{"compound": "ZnTe", "system": "Mn migration by the interstitial mechanism, zinc-blende, charge +1, unpaired electrons: 4", "method": "RPA+ on HSE06's orbitals", "remark": "this method missed its lab check", "Em (3D) [eV]": 0.48}
{"compound": "PdPt2In2", "space_group": "C2/c", "method": "r2SCAN meta-GGA", "real part of the dielectric function at 633 nm": -6.4, "dielectric loss factor ε″ at 633 nm wavelength": 15}
{"compound": "Y3IrPd2Sn3", "space_group": "P-62m", "method": "r2SCAN meta-GGA", "DOS at EF [per eV per atom]": 0.43}
{"compound": "CdCl2 (cadmium chloride)", "space_group": "R-3m", "system": "cell and ions relaxed in r2SCAN+rVV10", "experimental value": "band gap = 6.4 eV (single crystal, near-normal-incidence reflectance)", "method": "r2SCANh", "theoretical VBM–CBM gap [eV]": 4.91}
{"compound": "Sc2Hf3TaN6", "space_group": "C2/m", "method": "r2SCAN meta-GGA", "theoretical VBM–CBM gap [eV]": 0.00}
{"compound": "pyrochlore calcium pyrotantalate", "method": "HSE06 hybrid DFT", "theoretical direct band gap [eV]": 3.789}
{"compound": "InGa4PSb4", "space_group": "R3m", "method": "DFT (PBEsol)", "lowest q = 0 optical phonon frequency ν_opt (minus sign if imaginary) [cm-1]": 29.29}
{"compound": "amorphous InGaZnO4", "system": "Zn vacancy", "method": "HSE06 hybrid DFT", "remark": "this method missed its lab check; a learned potential made the glass", "standard deviation of the site distribution of vertical levels for the -2 to -1 transition, referenced to the valence band top [eV]": 0.13}
{"compound": "amorphous MgO–Al2O3–HfO2 (43.6 mol% MgO, 21.2 mol% Al2O3, 35.2 mol% HfO2)", "method": "r2SCAN+rVV10", "remark": "a learned potential made the glass", "⟨Z*⟩ of Al [e]": 2.80, "⟨Z*⟩ of Hf [e]": 4.59, "⟨Z*⟩ of Mg [e]": 2.06, "⟨Z*⟩ of O [e]": -2.09}
{"compound": "C16H20S2", "space_group": "P-1", "system": "2 GPa", "method": "HSE06+D3(BJ)", "theoretical VBM–CBM gap [eV]": 3.21}
{"compound": "Ba2Pt2Zn", "space_group": "Immm", "method": "r2SCAN meta-GGA", "absorptive part ε2 of the interband dielectric function averaged from 800 to 2500 nm": 19}
{"compound": "trigonal silica(01-11)/indium(I) iodide (010) interface", "method": "r2SCAN+rVV10", "minimum atom–atom distance between film and substrate [Å]": 2.12}
{"compound": "EuLu2Po4", "space_group": "P2/m", "method": "r2SCAN+rVV10", "Eu 5d projected DOS at the Fermi level (states/eV per Eu atom)": 0.006, "Eu 4f projected DOS at the Fermi level (states/eV per Eu atom)": 0.34, "Lu 5d projected DOS at the Fermi level (states/eV per Lu atom)": 0.005, "Lu 4f projected DOS at the Fermi level (states/eV per Lu atom)": 0.00, "Po 6p projected DOS at the Fermi level (states/eV per Po atom)": 0.005}
{"compound": "VMn3Ru4", "space_group": "Pmmm", "method": "r2SCAN meta-GGA", "small-sphere absorption in water over the 400–700 nm range [μm²/μm³]": 8.3, "small-sphere absorption in water over the 700–1350 nm range [μm²/μm³]": 3.6}
{"compound": "NdSF", "space_group": "P4/nmm", "system": "O on F's site, in the growth that favours it most", "method": "r2SCAN with HSE06 band edges", "defect formation energy of the -1 charge state for EF at the valence band edge [eV]": 1.32}
{"compound": "Mn2CrTiTe6", "space_group": "R3", "method": "r2SCAN+rVV10", "Mn 3d PDOS per atom integrated over occupied states": 5.4, "occupied Mn 3d band center relative to the Fermi level [eV]": -3.62, "Cr 3d PDOS per atom integrated over occupied states": 4.9, "occupied Cr 3d band center relative to the Fermi level [eV]": -2.29, "Ti 3d PDOS per atom integrated over occupied states": 2.8, "occupied Ti 3d band center relative to the Fermi level [eV]": -2.05}